Simulation summary

1. IInO6Ra (space group P312): HSE calculated band gap 3.91 eV
2. monoclinic Gd2O3 (space group C2/m): HSE calculated band gap 5.29 eV [experiment: optical gap 5.1 eV (roughly, at an unstated temperature, by electron energy-loss spectroscopy, on a thinned polycrystal)]
3. Cu6O8Si (space group F-43m): HSE calculated band gap 1.88 eV
4. Tl2CaIrO6 (space group P21/c): r²SCAN calculated band gap 0.00 eV
5. Mg2Cd2TeSe3 (space group Cm): HSE calculated band gap 1.99 eV
6. CuAu-ordered CuAlSe2 (space group P-4m2): r2SCAN+rVV10 calculated band gap 1.20 eV [experiment: CuAlSe2 (chalcopyrite, I-42d): band gap 2.71 eV]
7. Ni2ScTi2 (space group P4/mbm): r²SCAN calculated band gap 0.00 eV
8. CuBO2 (space group I-42d): HSE calculated band gap 2.89 eV